Reported measurements

composition & method & cell volume V [Å³] \\
\hline
EuCd2As2 (trigonal P-3m1, P-3m1, Z = 1, powder XRD) & experiment & 125.2 \\
Cs2PdF6 (Fm-3m, Z = 4, diffraction) & experiment & 729 \\
Fe2O3 (α, R-3c, hexagonal axes, Z = 6, 298 K) & experiment & 301.8 \\
Ag2Te (cubic high-temperature, Fm-3m, Z = 4) & experiment & 283.6 \\
MnTe (P63/mmc, Z = 2, diffraction) & experiment & 101 \\
UGa2 (P6/mmm, 3 atoms per cell, diffraction) & experiment & 61.55 \\
AlB2 (AlB2 type, P6/mmm, 3 atoms per cell) & experiment & 25.58 \\
TaH10C2N2F7 (C2/c, Z = 4, 100 K, diffraction) & experiment & 832.9 \\